HSE06 hybrid DFT gives the Pt interstitial in melt-quenched amorphous Al₂O₃ (mean over sites) (remark: this method missed its lab check; a learned potential made the glass) a vertical (Franck–Condon) +1 → 0 transition level above the VBM of 4.15 eV, a +1 → 0 charge transition level below the conduction band bottom, atoms fixed in the relaxed structure of charge state +1 of 1.32 eV, a vertical (Franck–Condon) 0 → +1 transition level above the VBM of 0.73 eV, a 0 → +1 charge transition level below the conduction band bottom, atoms fixed in the relaxed structure of charge state 0 of 4.74 eV, a vertical (Franck–Condon) -1 → 0 transition level above the VBM of 2.48 eV and a -1 → 0 charge transition level below the conduction band bottom, atoms fixed in the relaxed structure of charge state -1 of 2.98 eV. r2SCAN+rVV10 gives the (100) surface of rock-salt HgTe in Fm-3m (ending in HgTe over HgTe) an isotropic part of the surface stress tensor (positive for tension) of 1.3 N/m. r2SCAN with HSE06 band edges predicts that the H interstitial in silver zinc gallium selenide AgZn₂GaSe₄ in I-42m (in the growth that favours it most) has an E_form (EF at midgap) of 1.58 eV. r2SCAN+rVV10 gives a NiAl(110) contact to phosphorene monolayer an unrelaxed work of separation W_sep of 1.446 J/m^2, an interface distance d of 2.281 Å, a WF of the contact of 4.881 eV and a vacuum-level shift ΔE_vac upon sheet adsorption of -0.270 eV. r2SCAN+rVV10 gives the thallium manganese tin telluride Tl₃MnSn₂Te₆ in C2/m a Mn magnetic moment of 4.27 μB. r2SCAN meta-GGA predicts that Ta₃₆AgSi₁₇C₁₈ in P-6m2 has a crystal density of 12.25 g/cm³, a cohesive energy per atom of 7.57 eV per atom and a density of states at the Fermi energy of 0.293 per eV per atom. HSE06 with spin–orbit coupling gives Y₂AgP₂O in C2/m a Seebeck coefficient S of the undoped material in its most conductive direction at 300 K of -417 μV/K, a Seebeck coefficient S of the undoped material in its most conductive direction at 600 K of -209 μV/K, a Seebeck coefficient S of the undoped material in its most conductive direction at 900 K of -151 μV/K, an undoped Seebeck coefficient along the second-best conducting direction at 300 K of -121 μV/K, an undoped Seebeck coefficient along the second-best conducting direction at 600 K of -12 μV/K and an undoped Seebeck coefficient along the second-best conducting direction at 900 K of 20 μV/K. r2SCAN meta-GGA predicts that the Ta-Nb-Pt compound TaNb₁₄Pt in Cmmm (remark: metallic, and in good metals electrons carry most of the heat) has a Pugh ratio (K/G) of 4.54, a longitudinal elastic wave velocity (vl) of 4.94 km/s, a transverse elastic wave velocity vt of 2.04 km/s, a vm of 2.31 km/s, a Debye temperature of 263 K and a κ_min of 0.74 W m⁻¹ K⁻¹. DFT (PBEsol) predicts that the (100) surface of Sr2CoOsO6 in I4/m (11.0 Å film) (remark: doubtful) has a DOS near EF (about ±0.2 eV) of 0.664 states/eV per atom, a spin polarization near EF of -28.06 % and a maximum local spin moment of 2.371 μB. r2SCAN meta-GGA gives the K-Cu-Au compound K₇Cu₅Au₂₄ in Immm a crystal density of 11.70 g/cm³, an E_hull (compound itself excluded from the hull) of 15 meV atom⁻¹, a cohesive energy per atom of 3.21 eV per atom and a density of states at the Fermi energy of 0.22 per eV per atom. r2SCAN meta-GGA predicts that the sodium calcium neptunium oxide Na₂CaNpO₄ in P2/m has an electron band mass of 3.80 m_0. PET-OMAD-S (machine-learned potential) gives VRh in Pmma (on the lattice of TaRh) a shear modulus (VRH average) of 52.74 GPa, a Young's modulus (Voigt–Reuss–Hill average) of 139.2 GPa, a Poisson's ratio (Voigt–Reuss–Hill average) of 0.319, a vL (polycrystal) of 4.893 km/s, a transverse wave speed cT in a polycrystalline solid of 2.520 km/s and a Debye temperature ΘD from the average sound velocity of 337.8 K. r2SCAN meta-GGA gives ZnCN₂ in I-42d an average volume of zinc atoms by Bader partitioning of 11.3 Å^3, an average volume of carbon atoms by Bader partitioning of 6.9 Å^3 and an average volume of nitrogen atoms by Bader partitioning of 17.0 Å^3. PET-MAD-S 1.6 (machine-learned potential) gives PbMg₂ZnSeTe₃ in Amm2 a mean atomic volume of 27.0 Å³ per atom. r2SCAN shifted to the HSE06 gap predicts that La2GeO4(CO3) in P-1 has a n∞ of 1.83, an ε_inf of 3.35, a n at 589 nm of 1.85, a long-wavelength Δn of 0.079, an optical anisotropy Δn (589 nm) of 0.082 and an Abbe number of 52. r2SCAN+rVV10 predicts that the lead bismuth telluride Pb₃Bi₂Te₆ in R-3m has an orientationally averaged effective hole mass (harmonic average) of 0.153 m_0. mBEEF gives La substituting for Ba (next to 4 Cl and 2 Si) in Ba4SiCl4 in C2/m (1 in 12) (remark: doubtful: it includes the strain energy of another functional's geometry) a substitutional energy of 0.66 eV. r2SCAN+rVV10 with HSE06 band edges gives a hexagonal CdSe(10-10)/PbFCl-type BaHCl(001) stack a valence band step from the substrate to the film of 0.29 eV and a conduction band step from the substrate to the film of -2.69 eV. As measured, Tl2Te (C2/c) has a volume of 32.68 Å³/atom (293 K, diffraction). PET-OMATPES (a learned potential that was trained on r2SCAN), at its own relaxed structure and not DFT's gives the thallium telluride Tl₂Te in C2/c a mean atomic volume of 34.7 Å³ per atom. r2SCAN meta-GGA predicts that the lanthanum gadolinium oxide La₁₃Gd₃O₂₄ in C2 has an upper bound on the polarization switching barrier of 121 meV atom⁻¹, a polar double-well depth (upper bound) of 121 meV atom⁻¹, an upper bound on the theoretical polarization switching field of 42.0 MV/cm and an E_nonpolar − E_polar of 121 meV atom⁻¹. r2SCAN meta-GGA gives the Fe-Co-Rh-Pt compound FeCoRhPt in I-4m2 a net magnetic moment μ of 1.65 μB/atom. r2SCAN meta-GGA predicts that the (102) surface of Ir6BeGa4Al in P21 has a surface formation energy of 1.95 J/m^2. r2SCAN meta-GGA predicts that the Ba-Zn-Ga compound BaZnGa in P-6m2 (remark: the magnetic order is undecided) has a highest magnetic moment on any atom of 0.05 μB, a net magnetization of 0.03 T and a modulus of the electron spin polarization P(EF) of 43 %. As measured, unstrained NbSe2 (P63/mmc) has a volume of 21.44 Å³/atom (diffraction). rVV10 gives 2H-NbSe₂ (+4.5% uniaxial strain along [1-100]) a mean atomic volume of 23.6 Å³ per atom.